Computed values

According to r2SCAN, Mo2YSiC (space group Cmcm) has a bulk modulus of 176 GPa.

According to r2SCAN, TaSi2 (space group Fddd) has a bulk modulus of 175 GPa. In experiments on TaSi2 (P6422), the bulk modulus is 192.5 GPa (295 K, resonant ultrasound spectroscopy).

At the PBEsol level, Zn2CdMg3S6 (space group P3m1) shows a bulk modulus of 63 GPa.

According to r2SCAN, zinc tungstate (space group P21/c) has a bulk modulus of 185 GPa. In the lab, ZnWO4 (wolframite, P2/c) shows a bulk modulus of 145 GPa.

At the r2SCAN+rVV10 level, ZrS2 (space group R-3m) shows a bulk modulus of 37 GPa. In experiments on ZrS2 (P-3m1), the bulk modulus is 32.7 GPa (powder, synchrotron XRD without pressure medium).

At the r2SCAN level, Ga2CuIr2FeTi2 (space group P-4m2) shows a bulk modulus of 189 GPa.

According to PBEsol, ordered CsIn0.5Ga0.5Se2 (space group C2) has a bulk modulus of 13 GPa.

According to PBEsol, ordered HfTa0.5Nb0.5C2 (space group I4/mmm) has a bulk modulus of 291 GPa.